{"compound": "Sb2SeS2", "space_group": "C2/m", "system": "holes", "method": "r2SCAN + spin-orbit coupling", "remark": "The undoped crystal's own electrons and holes change the coefficient by 10 μV/K or more up to 10¹⁸ per cm³ at 900 K, and the second set's often at heavier doping and lower temperature too. Those values hang on the gap, and on giving electrons and holes the same relaxation time. r2SCAN usually makes a gap too narrow. HSE06 gives these bands a gap of 1.36 eV", "maximum power factor divided by relaxation time at 300 K [×10¹⁰ W/(m K² s)]": 10, "maximum power factor divided by relaxation time at 600 K [×10¹⁰ W/(m K² s)]": 25, "maximum power factor divided by relaxation time at 900 K [×10¹⁰ W/(m K² s)]": 36}
{"compound": "sulvanite Cu3VS4", "space_group": "P-43m", "method": "DD-r2SCANH with spin-orbit coupling", "calculated E_gap [eV]": 2.14, "expt.": "band gap = 1.3 eV (infrared absorption edge)"}
{"compound": "K(110) [Im-3m] on GaP(110) [F-43m]", "method": "r2SCAN+rVV10", "remark": "this method failed a lab check: work of separation", "separation work [J m⁻²]": 0.77}
{"compound": "V(110) [Im-3m] on In2Si2O7(110) [C2/m]", "method": "r2SCAN+rVV10", "remark": "this method failed a lab check: work of separation", "separation work [J m⁻²]": 3.03}
{"compound": "FeRuTe4", "space_group": "P2/m", "system": "at 600 K", "method": "r2SCAN meta-GGA", "lattice thermal conductivity (k_L) [W/m·K]": 8.9, "isotopically pure κ_ph [W/m·K]": 9.3, "κ_lat (grain size 100 nm) [W/m·K]": 6.0, "lattice component of thermal diffusivity [mm²/s]": 4.8, "C_V [MJ/(m³ K)]": 1.84, "mode-heat-capacity-weighted average anharmonic linewidth as a percentage of frequency": 0.81}
{"compound": "Ga2Se2S", "space_group": "Cc, no. 9", "system": "temperature: 600 K", "method": "r2SCAN meta-GGA", "lattice contribution to the thermal conductivity parallel to a [W/m·K]": 2.8, "κ_L along b [W/m·K]": 2.4, "lattice thermal conductivity along the c axis [W/m·K]": 3.8}
{"compound": "V3Rh2Pt3", "space_group": "Immm, no. 71", "method": "r2SCAN meta-GGA", "density of states at the Fermi level with spin-orbit coupling [per eV per atom]": 0.66, "spin-orbit-corrected cohesive energy E_coh [eV atom⁻¹]": 5.52}
{"compound": "Ni3AsS", "space_group": "Pmc2_1, no. 26", "method": "r2SCAN meta-GGA", "per-atom electron population of the occupied S(3p) states": 4.6, "occupied S 3p band center relative to the Fermi level [eV]": -5.46}
{"compound": "Sc(NO3)2(OH)·3H2O", "space_group": "P-1, no. 2", "method": "r2SCAN+rVV10", "splitting of the top two valence bands [eV]": 0.00}
{"compound": "BaLaThCu3Sb4", "space_group": "P1, no. 1", "method": "phonons at Γ and the response to a field (r2SCAN+rVV10)", "static dielectric constant used in AMSET": 28.2, "effective polar phonon energy [meV]": 15}
{"compound": "Ca3La4O9", "space_group": "R3, no. 146", "system": "conduction electrons", "method": "r2SCAN + spin-orbit coupling", "maximum power factor divided by relaxation time at 300 K [×10¹⁰ W/(m K² s)]": 3.1, "maximum power factor divided by relaxation time at 600 K [×10¹⁰ W/(m K² s)]": 6.9, "maximum power factor divided by relaxation time at 900 K [×10¹⁰ W/(m K² s)]": 8.9}
{"compound": "Dy6CoTe2", "space_group": "P-62m, no. 189", "method": "r2SCAN+rVV10", "μ_net without 4f moments [μB per formula unit]": 2.22, "magnetization excluding 4f moments [T]": 0.11, "spin polarization P at E_F (%, excl. 4f moments)": -11}